Calculated properties

When non-crystalline SiOxNy (N/(N+O) = 0.29) is calculated with r2SCAN+rVV10 (remark: a learned potential made the glass; the cells have voids; this method failed its lab check; its conductivities tend to be low), the κ_AF(100 K) is 0.424 W m⁻¹ K⁻¹, the κ_AF(150 K) is 0.626 W m⁻¹ K⁻¹, the κ_AF(200 K) is 0.773 W m⁻¹ K⁻¹, the κ_AF(250 K) is 0.881 W m⁻¹ K⁻¹, the κ_AF(400 K) is 1.08 W m⁻¹ K⁻¹ and the κ_AF(500 K) is 1.15 W m⁻¹ K⁻¹.
We ran hybrid DFT (HSE06) on trigonal LaScN2 (space group P3m1) (same cell size and shape as YScN2) and found that its computed bandgap energy is 0.30 eV.
We ran MS2 on wakefieldite (YVO4) and found that its unit-cell parameter a is 7.132 Å and its c is 6.272 Å. Measurements on it find a = 7.1, c = 6.27 Å (X-ray diffraction).
We ran r2SCAN+rVV10 on triclinic C12H13NO6 (space group P-1) and found that its 2p orbital population per N atom (occupied states) is 3.8 and its mean energy of the filled nitrogen 2p states measured from the valence band edge is -6.94 eV.
We ran DFT (r2SCAN) on trigonal Ho2O2S (space group P-3m1) and found that its frequency of the strongest Raman-active phonon is 107 1/cm and its average electronic dielectric constant is 4.75.
When orthorhombic LaCuO3 (space group Pbcm) (evaluated at temperature T = 600 K) is calculated with DFT (r2SCAN), the intragranular κ_lat along the a axis (grain size 100 nm) is 2.5 W m⁻¹ K⁻¹, the κ_L along b in a single 100 nm grain is 2.7 W m⁻¹ K⁻¹ and the lattice thermal conductivity along the c axis within a single 100 nm grain is 4.2 W m⁻¹ K⁻¹.
We ran DFT (r2SCAN) on BaCa2MgRh (space group P4/mmm) and found that its 5p orbital population per Ba atom (occupied states) is 6.0, its occupied Ba 5p band centre relative to E_F is -14.60 eV, its 4d orbital population per Rh atom (occupied states) is 9.1 and its occupied Rh 4d band centre relative to E_F is -1.89 eV.
We ran spin-polarised G0W0@HSE06 (with r2SCAN+U's spin-orbit coupling added) on NiTeO4 (space group P21/c) (start: HSE06) and found that its HSE06+G0W0 band gap with spin-orbit coupling is 3.33 eV, its energy separation between spin-up and spin-down conduction band minima from one-shot GW on HSE06 with spin-orbit interaction is 0.00 eV and its offset of the lowest unoccupied d level above the conduction band edge from HSE06-based G₀W₀ including spin-orbit coupling is 2.78 eV.
We ran DFT (r2SCAN) on the tetragonal CaAg2Ge2 (101) surface (space group I4/mmm) and found that its work function is 2.99 eV.
When substitutional nitrogen on the oxygen site in monoclinic Pb2(SO4)F2 (space group C2/c) (frac. coords [0.09, 0.36, 0.29], Wyckoff symbol 8f) is calculated with r2SCAN with HSE06 band edges, the no-phonon line energy for electron trapping by the defect in charge state 0 is 3.73 eV, the lattice relaxation energy for electron capture by the 0 charge state is 1.49 eV, the average phonon energy for electron capture in charge state 0 is 70 meV, the classical NMP barrier (e⁻ capture, initial charge state 0) is 0.84 eV, the PL band maximum ħω_max for radiative capture of a CBM electron in charge state 0 is 2.24 eV and the emission linewidth at 300 K for electron capture by the 0 charge state is 0.81 eV.
We ran rev-vdW-DF2 on tetragonal BiAsOS2 (space group P4/nmm) and found that its formation energy from the elements is -0.68 eV per atom.
We ran r2SCAN+SOC on HfZr2MoN4 (space group P3m1) and found that its N(E) within ~0.4 eV of E_F is 0.504 states/eV per atom.